Simulation summary

## tetragonal Nb5MoCo4 in P4/mmm
MACE-MPA-0 (machine-learned potential) results
average volume per atom: 14.9 A^3/atom

## scheelite CaWO4
r2SCAN+D3 results
average volume per atom: 12.8 A^3/atom
expt.: volume 13.03 Å³/atom (diffraction)

## Fm-3m Ag (111)/Pnma Ca2Sn (001) junction
r2SCAN+rVV10 results
shortest film–substrate distance: 2.76 Å
interface dipole (ID): 1.65 eV

## DyPSe3S in P-1, Zr on Dy's site
HSE06 hybrid DFT results
remark: 4f levels left out
(0/+) defect level above the top of the valence band: 1.48 eV
(0/+) defect level below the bottom of the conduction band: 0.65 eV

## orthorhombic Ba2BiVO6 in Cmc2_1
r2SCAN meta-GGA results
energy above hull (E_hull): 44 meV atom⁻¹
cohesive energy of the solid: 5.45 eV atom⁻¹
crystal density: 5.56 g cm⁻³
formation energy per atom including spin-orbit coupling: -2.601 eV atom⁻¹

## orthorhombic BaLaAuTeS2 in Cmcm
r2SCAN+rVV10 results
a-axis hole effective mass: 0.26 m₀
hole effective mass along the c axis: 1.4 m₀
b-axis hole mass mh,b: 11 m₀

## rhombohedral SrLaPSe in R3m
r2SCAN and r2SCAN+rVV10 results
low-frequency dielectric constant: 17.6

## Sc8Hf in I4/mmm
r2SCAN meta-GGA results
partial DOS of Sc 3d states at EF per eV and Sc atom: 1.04
partial DOS of Hf 5d states at EF per eV and Hf atom: 1.25

## monoclinic VMoWS4 in Cm
HSE06 hybrid DFT results
remark: not the ground state
density of electronic states g(E) within roughly 0.4 eV on either side of the Fermi level: 0.174 states/eV per atom
spin polarisation near the Fermi level: -2.17 %
largest atomic spin magnetic moment: 2.493 μB
ΔH_mix relative to VMo2S4 (C2/m) and VW2S4 (C2/m): -5.729 meV atom⁻¹

## tetragonal Pd2Pt9Sb in P4/mmm
r2SCAN meta-GGA results
average net Bader charge per Pd atom: 0.17 e
average net Bader charge per Pt atom: -0.16 e
average net Bader charge per Sb atom: 1.10 e

## CaIr2AlSi in P4/nmm
r2SCAN meta-GGA results
calculated Eg: 0.00 eV

## monoclinic Pb2ScRuO6(11-1) surface in C2/m
r2SCAN meta-GGA results
surface formation energy: 0.85 J/m2

## cubic Ni4Zn9 in I-43m
r2SCAN meta-GGA results
net magnetic moment μ: 0.04 Bohr magnetons per atom

## Au4SnGeSb2 in Imma, Imma order with 62% unlike pairs
vdW-DF-C09 results
remark: doubtful: it includes the strain energy of another functional's geometry
ΔEf: 0.09 eV atom⁻¹

## rhombohedral ZnSe in R3m
r2SCAN meta-GGA results
remark: signs depend on the cell's orientation
electronic contribution to the Pockels coefficient r33: -2.53 pm/V
electronic contribution to the Pockels coefficient r13: 1.20 pm/V
electronic contribution to the Pockels coefficient r51: 1.19 pm/V
electronic contribution to the Pockels coefficient r22: 0.63 pm/V

## rhombohedral RbBO2 in R-3c
r2SCAN meta-GGA results
calculated Eg: 4.56 eV

## triclinic HgPuI3 in P-1
HSE06 hybrid DFT results
calculated minimum direct energy gap: 1.67 eV

## orthorhombic Mg6NiAg5 in Immm
r2SCAN meta-GGA results
remark: metallic, and in good metals electrons carry most of the heat
B/G ratio: 2.29
speed of longitudinal sound waves: 4.43 km s⁻¹
shear sound velocity: 2.33 km s⁻¹
average sound velocity: 2.60 km s⁻¹
Debye temperature: 299 K
minimal lattice thermal conductivity (k_min): 0.76 W/(m K)

## tetragonal K5CoO2Te in P4/mmm
r2SCAN+rVV10 results
average volume per atom: 28.2 A^3/atom

## orthorhombic YAsO in Imm2
r2SCAN meta-GGA results
absorption cross section per unit volume of a small sphere in water from 400 to 700 nm: 15 μm²/μm³
absorption cross section per unit volume of a small sphere in water from 700 to 1350 nm: 3.3 μm²/μm³

## rhombohedral Zr2SnN in R-3m
r2SCAN meta-GGA results
absorption cross section per unit volume of a small sphere in water from 400 to 700 nm: 17 μm²/μm³
absorption cross section per unit volume of a small sphere in water from 700 to 1350 nm: 5.2 μm²/μm³

## Dy3GaS6 in Cmc21
r2SCAN meta-GGA results
number of electrons in occupied 5d states per Dy atom: 1.8
number of electrons in occupied 4s states per Ga atom: 0.9
normalized first moment of the occupied Ga 4s projected density of states about the VBM: -7.62 eV
number of electrons in occupied 4p states per Ga atom: 1.7
number of electrons in occupied 3p states per S atom: 4.7
normalized first moment of the occupied S 3p projected density of states about the VBM: -2.04 eV

## monoclinic AgPdF4 in C2/c
r2SCAN meta-GGA results
energy above hull (E_hull): 48 meV atom⁻¹
cohesive energy of the solid: 3.13 eV atom⁻¹
crystal density: 5.67 g cm⁻³

## RbTlClBr in P4/mmm, neutral Cl-on-Br antisite, 32-atom cell, from the pure elements
AM05 results
remark: doubtful: it includes the strain energy of another functional's geometry
formation enthalpy: -0.31 eV